DFT results

With a learned potential, quasi-harmonic to first order, at constant pressure, on a structure that the potential relaxed and DFT didn't, we obtain for TbPd2AsP in I4mm a heat capacity at constant pressure at 300 K by a learned potential of 122.0 J/(mol K).
Calculations on BaGaGeH in P3m1, No. 156 with DFT-PBEsol yield a lowest optical phonon at the zone centre (negative if imaginary) of 105.2 cm⁻¹, a mean linear thermal expansion coefficient at 300 K of 13.45 10⁻⁶/K, a thermal expansion coefficient across the c axis at 300 K of 10.84 10⁻⁶/K, a thermal expansion coefficient along the c axis at 300 K of 18.67 10⁻⁶/K, a mean Grüneisen parameter at 300 K of 1.208 and a heat capacity at constant pressure at 300 K of 78.72 J/(mol K).
Calculations on Be4TeS3 in P-43m with DFT-PBEsol yield a mean linear thermal expansion coefficient at 300 K of 6.863 10⁻⁶/K, a mean Grüneisen parameter at 300 K of 0.877, a heat capacity at constant pressure at 300 K of 152.80 J/(mol K) and an entropy at 298.15 K of 146.16 J/(mol K).
With a learned potential, harmonic, on a structure that the potential relaxed and DFT didn't, we obtain for ScNbRhH<sub>2</sub> in P4/nmm, No. 129 (element: H) a ratio of the lowest phonon gap's upper edge to its lower (1 if there is no gap) by a learned potential of 3.01, a zero-point energy by a learned potential of 111.1 meV per atom, a vibrational entropy at 298 K by a learned potential of 91.5 J/(mol K), a mean frequency of H's vibrations by a learned potential of 1209 cm⁻¹ and a root-mean-square displacement of H along one axis at 298 K by a learned potential of 0.127 Å.
With PET-OMAD-S (machine-learned potential), we obtain for Mg<sub>3</sub>Sb<sub>2</sub> in P-3m1, No. 164 a lowest optical phonon at the zone centre (negative if imaginary) of 75.54 cm⁻¹, a mean linear thermal expansion coefficient at 300 K of 20.06 10⁻⁶/K, a thermal expansion coefficient across the c axis at 300 K of 15.73 10⁻⁶/K, a thermal expansion coefficient along the c axis at 300 K of 28.72 10⁻⁶/K, a mean Grüneisen parameter at 300 K of 1.741 and a heat capacity at constant pressure at 300 K of 122.15 J/(mol K). In the lab, Mg3Sb2 (P-3m1) shows a linear thermal expansion coefficient of 22.3 10⁻⁶/K (polycrystal, 300 to 773 K, dilatometry), a linear thermal expansion coefficient of 18.8 10⁻⁶/K (trigonal, CaAl2Si2-type, in the basal plane, 299 to 770 K, multi-temperature synchrotron powder XRD), a linear thermal expansion coefficient of 24.2 10⁻⁶/K (trigonal, CaAl2Si2-type, along c, 299 to 770 K, multi-temperature synchrotron powder XRD) and a heat capacity of 124.6 J/(mol K) (298 K).
With PET-OMAD-S (machine-learned potential), we obtain for rocksalt RbF in Fm-3m, No. 225 a mean linear thermal expansion coefficient at 300 K of 37.08 10⁻⁶/K, a mean Grüneisen parameter at 300 K of 1.764, a heat capacity at constant pressure at 300 K of 50.90 J/(mol K) and an entropy at 298.15 K of 81.08 J/(mol K). Measurements on RbF (Fm-3m) find a linear thermal expansion coefficient of 27.5 10⁻⁶/K (295 K), a Grüneisen parameter of 1.4 (298 K, thermodynamic Grüneisen parameter), a heat capacity of 12.6 cal/(mol K) (298 K) and a standard entropy of 18 cal/(mol K) (298 K).
Calculations on Pd<sub>3</sub>S<sub>4</sub>Cl<sub>2</sub> in C2/m, No. 12 with PET-MAD, harmonic (on a structure that the potential relaxed and DFT didn't) yield a ratio of the lowest phonon gap's upper edge to its lower (1 if there is no gap) by a learned potential of 1.2, a zero-point energy by a learned potential of 39.8 meV per atom, a vibrational entropy at 298 K by a learned potential of 279.9 J/(mol K) and a harmonic heat capacity at 298 K by a learned potential of 201.6 J/(mol K).
Calculations on bcc Nb (at a pressure of 3 GPa) with DFT-PBEsol yield a mean linear thermal expansion coefficient at 300 K of 6.596 10⁻⁶/K, a mean Grüneisen parameter at 300 K of 1.591, a heat capacity at constant pressure at 300 K of 24.97 J/(mol K) and an entropy at 298.15 K of 34.94 J/(mol K). Experiment gives Nb (Im-3m) at ambient pressure a Grüneisen parameter of 1.58 and a standard entropy of 36.5 J/(mol K) (298 K). Experiment gives Nb (bcc, Im-3m) at ambient pressure a linear thermal expansion coefficient of 7.07 10⁻⁶/K and a heat capacity of 24.9 J/(mol K) (293 K).
With PBEsol, harmonic, we obtain for CaZn<sub>2</sub> in Fd-3m, No. 227 a ratio of the lowest phonon gap's upper edge to its lower (1 if there is no gap) by PBEsol of 1, a zero-point energy by PBEsol of 23.9 meV per atom, a vibrational entropy at 298 K by PBEsol of 116.1 J/(mol K) and a harmonic heat capacity at 298 K by PBEsol of 72.3 J/(mol K). In the lab, CaZn2 (Imma) shows a standard entropy of 101.7 J/(mol K) (298 K).
Calculations on rocksalt RbI with PET-OMAD-S (machine-learned potential) yield a mean linear thermal expansion coefficient at 300 K of 43.58 10⁻⁶/K, a mean Grüneisen parameter at 300 K of 1.662, a heat capacity at constant pressure at 300 K of 52.80 J/(mol K) and an entropy at 298.15 K of 120.52 J/(mol K). Experiment gives it a linear thermal expansion coefficient of 42 10⁻⁶/K (300 K), a Grüneisen parameter of 1.51 (300 K), a heat capacity of 52.5 J/(mol K) (300 K) and a standard entropy of 118 J/(mol K) (cubic, 298 K).
With DFT (LDA), we obtain for wurtzite BP in P63mc (at 16 GPa) an entropy at 298.15 K of 18.374 J/(mol K). When BP (F-43m) at ambient pressure is measured, the standard entropy is 27 J/(mol K).
With r2SCAN+U, harmonic, at constant volume, we obtain for CuNiF<sub>6</sub> in R-3, No. 148 a harmonic heat capacity at 298 K by r2SCAN+U of 163.2 J/(mol K).
Calculations on Y<sub>22</sub>Al<sub>23</sub>B<sub>18</sub> in P-3m1, No. 164 with a learned potential, harmonic, on a structure that the potential relaxed and DFT didn't yield a ratio of the lowest phonon gap's upper edge to its lower (1 if there is no gap) by a learned potential of 1, a zero-point energy by a learned potential of 53.8 meV per atom and a vibrational entropy at 298 K by a learned potential of 1462 J/(mol K).
With PBEsol, harmonic, we obtain for ZrTiAl in P63/mmc a ratio of the lowest phonon gap's upper edge to its lower (1 if there is no gap) by PBEsol of 1.04, a zero-point energy by PBEsol of 37.9 meV per atom, a vibrational entropy at 298 K by PBEsol of 86.1 J/(mol K) and a harmonic heat capacity at 298 K by PBEsol of 68.4 J/(mol K).
Calculations on half-Heusler TiNiSn with PET-OMAD-S (machine-learned potential) yield a mean linear thermal expansion coefficient at 300 K of 9.056 10⁻⁶/K, a mean Grüneisen parameter at 300 K of 1.487, a heat capacity at constant pressure at 300 K of 69.99 J/(mol K) and an entropy at 298.15 K of 87.60 J/(mol K). In experiments on TiNiSn (F-43m), the linear thermal expansion coefficient is 10.3 10⁻⁶/K (cubic half-Heusler, 295 K, temperature-dependent powder X-ray diffraction).
With DFT-PBEsol, we obtain for TiSi3C4 in P3m1 an entropy at 298.15 K of 85.28 J/(mol K).
Calculations on NaCl-type YS (element: Y, at: L) with PBEsol, harmonic yield a ratio of the lowest phonon gap's upper edge to its lower (1 if there is no gap) by PBEsol of 1.94, a zero-point energy by PBEsol of 37.3 meV per atom, a vibrational entropy at 298 K by PBEsol of 59.8 J/(mol K), a harmonic heat capacity at 298 K by PBEsol of 45.6 J/(mol K), a lowest phonon at L (negative if imaginary) by PBEsol of 101 cm⁻¹ and a mean frequency of Y's vibrations by PBEsol of 133 cm⁻¹.
With PET-OMAD-S (machine-learned potential), we obtain for LuRu<sub>2</sub>Sn in Fm-3m, No. 225 a lowest optical phonon at the zone centre (negative if imaginary) of 148.2 cm⁻¹, a mean linear thermal expansion coefficient at 300 K of 9.057 10⁻⁶/K, a mean Grüneisen parameter at 300 K of 1.857, a heat capacity at constant pressure at 300 K of 97.24 J/(mol K) and an entropy at 298.15 K of 143.92 J/(mol K).
With r2SCAN+rVV10, harmonic, we obtain for Sc2Ta4O2Se11 in P-1 a ratio of the lowest phonon gap's upper edge to its lower by r2SCAN with dispersion forces (1 if there is no gap) of 2.2, a zero-point energy by r2SCAN of 33.4 meV per atom and a vibrational entropy at 298 K by r2SCAN of 665 J/(mol K).
With PET-OMAD-S (machine-learned potential), we obtain for Mg<sub>8</sub>Sn<sub>3</sub>Si in Pm-3m, No. 221 a mean linear thermal expansion coefficient at 300 K of 15.55 10⁻⁶/K, a mean Grüneisen parameter at 300 K of 1.237, a heat capacity at constant pressure at 300 K of 285.7 J/(mol K) and an entropy at 298.15 K of 398.3 J/(mol K).
With DFT-PBEsol, we obtain for alpha-LiAlO<sub>2</sub> in R-3m, No. 166 an entropy at 298.15 K of 46.20 J/(mol K). Experiment gives LiAlO2 (phase not stated) a standard entropy of 53.3 J/(mol K) (298 K).
Calculations on IrHg<sub>2</sub> in P4/mmm, No. 123 with PET-OMAD-S (machine-learned potential) yield a lowest optical phonon at the zone centre (negative if imaginary) of 67.34 cm⁻¹, a mean linear thermal expansion coefficient at 300 K of 8.626 10⁻⁶/K, a thermal expansion coefficient across the c axis at 300 K of 8.244 10⁻⁶/K, a thermal expansion coefficient along the c axis at 300 K of 9.390 10⁻⁶/K, a mean Grüneisen parameter at 300 K of 1.658 and a heat capacity at constant pressure at 300 K of 73.98 J/(mol K).
Calculations on rock-salt LaAs in Fm-3m with DFT-PBEsol yield a mean linear thermal expansion coefficient at 300 K of 9.714 10⁻⁶/K, a mean Grüneisen parameter at 300 K of 1.480, a heat capacity at constant pressure at 300 K of 48.92 J/(mol K) and an entropy at 298.15 K of 77.62 J/(mol K).
With r2SCAN, harmonic, at constant volume, we obtain for L10 TiGa a harmonic heat capacity at 298 K by r2SCAN of 46.0 J/(mol K).
With DFT-PBEsol, we obtain for rocksalt ScN in Fm-3m, No. 225 (at a pressure of 6 GPa) a mean linear thermal expansion coefficient at 300 K of 6.473 10⁻⁶/K, a mean Grüneisen parameter at 300 K of 1.645, a heat capacity at constant pressure at 300 K of 37.26 J/(mol K) and an entropy at 298.15 K of 28.22 J/(mol K). Experiment gives ScN (Fm-3m) at ambient pressure a heat capacity of 37.1 J/(mol K) (298.15 K). Experiment gives ScN (cubic, Fm-3m) at ambient pressure a standard entropy of 29.7 J/(mol K) (298 K). Experiment gives ScN (face-centred cubic, Fm-3m) at ambient pressure a linear thermal expansion coefficient of 8.4 10⁻⁶/K (293 to 1343 K).
With DFT-PBEsol, we obtain for Pb in Fm-3m, No. 225 (at a pressure of 4 GPa) a mean linear thermal expansion coefficient at 300 K of 16.04 10⁻⁶/K, a mean Grüneisen parameter at 300 K of 2.120, a heat capacity at constant pressure at 300 K of 25.87 J/(mol K) and an entropy at 298.15 K of 58.68 J/(mol K). Measurements on Pb (Fm-3m) at ambient pressure find a Grüneisen parameter of 2.8, a heat capacity of 26 J/(mol K) (273 K) and a standard entropy of 64.8 J/(mol K) (298.15 K, evaluated compilation). Measurements on Pb (fcc, Fm-3m) at ambient pressure find a linear thermal expansion coefficient of 29.1 10⁻⁶/K (293 to 373 K).
With PET-OMAD-S (machine-learned potential), we obtain for Cd<sub>3</sub>SnSe<sub>4</sub> in P4/mmm, No. 123 a lowest optical phonon at the zone centre (negative if imaginary) of 28.77 cm⁻¹, a mean linear thermal expansion coefficient at 300 K of 17.93 10⁻⁶/K, a thermal expansion coefficient across the c axis at 300 K of 18.12 10⁻⁶/K, a thermal expansion coefficient along the c axis at 300 K of 17.54 10⁻⁶/K, a mean Grüneisen parameter at 300 K of 1.962 and a heat capacity at constant pressure at 300 K of 201.76 J/(mol K).
With r2SCAN, quasi-harmonic to first order, at constant pressure, with the electrons' part, if any, we obtain for LuBi<sub>2</sub>O<sub>4</sub>I in P4/mmm, No. 123 a heat capacity at constant pressure at 300 K by r2SCAN of 176.0 J/(mol K).
With DFT-PBEsol, we obtain for La<sub>4</sub>PTe<sub>3</sub> in Pm-3m, No. 221 a mean linear thermal expansion coefficient at 300 K of 12.14 10⁻⁶/K, a mean Grüneisen parameter at 300 K of 1.843, a heat capacity at constant pressure at 300 K of 200.88 J/(mol K) and an entropy at 298.15 K of 339.60 J/(mol K).
Calculations on ZrScN<sub>2</sub> in P4/mmm, No. 123 with DFT-PBEsol yield a mean linear thermal expansion coefficient at 300 K of 6.320 10⁻⁶/K, a mean Grüneisen parameter at 300 K of 1.675, a heat capacity at constant pressure at 300 K of 77.44 J/(mol K) and an entropy at 298.15 K of 64.24 J/(mol K).
With DFT-PBEsol, we obtain for CaRh2Ge2 in I4/mmm a lowest optical phonon at the zone centre (negative if imaginary) of 146.0 cm⁻¹, a mean linear thermal expansion coefficient at 300 K of 9.925 10⁻⁶/K, a mean Grüneisen parameter at 300 K of 1.557, a heat capacity at constant pressure at 300 K of 119.40 J/(mol K) and an entropy at 298.15 K of 158.55 J/(mol K).
With PET-OMAD, quasi-harmonic to first order, at constant pressure (on a structure that the potential relaxed and DFT didn't), we obtain for Ta3Os9Si3B2 in P-62m a heat capacity at constant pressure at 300 K by a learned potential of 377 J/(mol K).